formula  space group  case  method  remark  result  observed
Tl2PbCu2Br6  C2/m  -  r2SCAN+rVV10  -  formation energy -0.69 eV per atom  -
tetragonal BiHfCa  P4/nmm, #129  -  r2SCAN+rVV10  -  permittivity at 633 nm (ε1) -0.05; permittivity at 633 nm (ε2) 15  -
rhombohedral Ir3Mg13 (11-20)  R-3c, #167  top layer half a plane of Mg, then 2 Mg  r2SCAN  -  surface energy 1.00 J/m²  -
cubic AlCuPdIr  F-43m, #216  -  PBEsol  -  elastic constant C44 124.1 GPa; Drude plasma energy (mean over directions) 5.259 eV; resistivity times mean free path, ρλ (mean over directions) 12.45 10⁻¹⁶ Ω m²; Poisson's ratio (Hill average) 0.337; longitudinal speed of sound in a polycrystal 5.137 km/s; transverse speed of sound in a polycrystal 2.546 km/s  -
orthorhombic DyGdSe2I2  Pmm2, #25  -  r2SCAN+rVV10  -  sizes of spin moments without the 4f moments of Dy (with spin-orbit coupling, Gd) 6.96 μB  -
Ca2PbUO6  R3  -  r2SCAN  -  energy above hull 81 meV/atom; cohesive energy 5.87 eV/atom; density 6.57 g/cm³; formation energy with spin-orbit coupling -2.917 eV/atom  -
monoclinic Cr3Co2KS8  C2/m, #12  -  r2SCAN  -  quadrupole coupling size (Co) 20.1 MHz; highest NQR line (Co) 4.23 MHz  -
monoclinic InAg3P2O8  C2/m, #12  (001) plane strained biaxially by +3%  AK13  -  hole mass (harmonic mean over directions) 2.545 m_e  -
orthorhombic Mn2HPO3F2  Pnma, #62  T = 600 K  r2SCAN+U  -  lattice thermal conductivity (a) 1.9 W/(m K); lattice thermal conductivity (b) 2.2 W/(m K); lattice thermal conductivity (c) 1.8 W/(m K)  -
rhombohedral LuNaTe2  R-3m, #166  -  r2SCAN+rVV10  -  hole mass (in the ab plane) 0.34 m_e; hole mass (along c) 2.7 m_e  -
orthorhombic LiSi2N3  Cmc21, #36  holes  r2SCAN with spin–orbit coupling  -  Seebeck coefficient at 600 K (doping 1e+18 per cm³) 767 μV/K; Seebeck coefficient at 600 K (doping 1e+19 per cm³) 568 μV/K; Seebeck coefficient at 600 K (doping 1e+20 per cm³) 370 μV/K; Seebeck coefficient at 600 K (doping 1e+21 per cm³) 177 μV/K  -
rhombohedral GeSb2Se4  R-3m, #166  electrons  HSE06 with spin–orbit coupling  -  Seebeck coefficient at 300 K (doping 1e+18 per cm³) -266 μV/K; Seebeck coefficient at 300 K (doping 1e+19 per cm³) -114 μV/K; Seebeck coefficient at 300 K (doping 1e+20 per cm³) -49 μV/K  -
orthorhombic TaAlSr4O8  Cmmm, #65  -  HSE06  -  calculated least direct gap 5.13 eV; calculated band gap with spin-orbit coupling 4.95 eV; calculated least direct gap with spin-orbit coupling 5.09 eV  -
tetragonal PbNi2Dy2Sb (101)  P-4m2, #115  NSP calculation  r2SCAN  -  surface energy 1.38 J/m²  -
trigonal BiCdLiF6  P3, #143  -  SevenNet-0 (machine-learned potential)  -  formation energy -2.42 eV per atom  -
CaTe(100)/tetragonal BaTiO3(100) interface  -  -  r2SCAN+rVV10  -  work of separation 0.661 J/m²; shortest distance across 2.39 Å; interface dipole 0.335 eV  -
amorphous Al0.75Hf0.25O1.349N0.184  -  -  r2SCAN+rVV10  a learned potential made the glass  density 5.192 g/cm³; Young's modulus 167.120 GPa; mean coordination of the cations 4.910; mean bond length 1.916 Å; formation energy -3.101 eV/atom  -
hexagonal GaAgY  P-6m2, #187  -  r2SCAN  -  wavelength (dip in reflectance) 420 nm; reflectance (dip in reflectance) 36 %  -
orthorhombic SnTiO4  Cmmm, #65  -  HSE06  -  calculated band gap 3.41 eV  -
orthorhombic CuCa2Sb2  Cmc21, #36  -  r2SCAN+rVV10  -  formation energy -0.81 eV per atom  -
LuMn2Ge2  Fmmm  -  PBEsol+DMFT  -  calculated band gap 0.00 eV  -
Heusler InTiPd2 (110)  -  -  r2SCAN  -  surface energy 1.41 J/m²  -
L10 PtNi  P4/mmm, #123  -  r2SCAN  -  net spin moment of the cell 20.84 μB; largest spin moment on one atom 0.961 μB  Ni0.5Pt0.5 (alloy, Fm-3m): ordered moment = 0.28 μB (for Ni, magnetic diffuse neutron scattering)
Tl2CeUO6  Fm-3m  -  r2SCAN  -  field gradient Vzz (Tl) 0.00 ×10²¹ V/m²; field gradient Vzz (Ce) 0.00 ×10²¹ V/m²; field gradient Vzz (U) 0.00 ×10²¹ V/m²; field gradient Vzz (O) 1.31 ×10²¹ V/m²; field gradient's asymmetry (O) 0.00; quadrupole coupling size (O) 0.812 MHz  -
InAs(100)/Si(100) interface  -  -  r2SCAN+rVV10  -  shortest distance across 2.33 Å; interface dipole 0.65 eV  -
CdS(000-1) contacted by Li  -  -  r2SCAN  -  interface energy -4.01 J/m²  -
orthorhombic CdSnAs2 (cadmium tin diarsenide)  Ama2, #40  -  PBEsol  -  reflectance at 589 nm 36.41 %; refractive index at 589 nm 3.523; extinction coefficient at 589 nm 1.305; refractive index at 193 nm 0.998; extinction coefficient at 193 nm 2.242  CdSnAs2 (I-42d): refractive index = 3.7 (experimental value quoted from a compilation)
Sr2CoPtO6  P-1  -  r2SCAN+U  -  density 7.19 g/cm³  -
rhombohedral ZnSe (zinc(II) selenide)  R3m, #160  -  r2SCAN with spin–orbit coupling  -  undoped Seebeck coefficient (a, 900 K) -720 μV/K; undoped Seebeck coefficient (c, 900 K) -785 μV/K  -
CaTcO4  I41/a  -  r2SCAN  -  Neel temperature 31 K; mean field temperature 49 K; Curie Weiss temperature -46 K; magnon bandwidth 29 meV; fastest magnon speed 11 km/s; slowest magnon speed 6.6 km/s  -
hexagonal AlS (aluminium monosulfide)  P63/mmc, #194  -  r2SCAN+rVV10  -  distance to the next valence band 0.67 eV  -
orthorhombic Zn2BaSb2  Pnma, #62  -  r2SCAN with spin–orbit coupling  The undoped crystal's own electrons and holes change the coefficient by 10 μV/K or more up to 10¹⁹ per cm³ at 300 K, up to 10²⁰ at 600 K and up to 10²⁰ at 900 K, and the second set's often at heavier doping and lower temperature too. Those values, of which some even have their sign reversed, hang on the overlap, and on giving electrons and holes the same relaxation time. r2SCAN can close a real gap. HSE06 gives these bands a gap of 0.05 eV  undoped Seebeck coefficient with scattering by density of states (300 K) -54 μV/K; undoped Seebeck coefficient with scattering by density of states (600 K) -59 μV/K; undoped Seebeck coefficient with scattering by density of states (900 K) -56 μV/K  -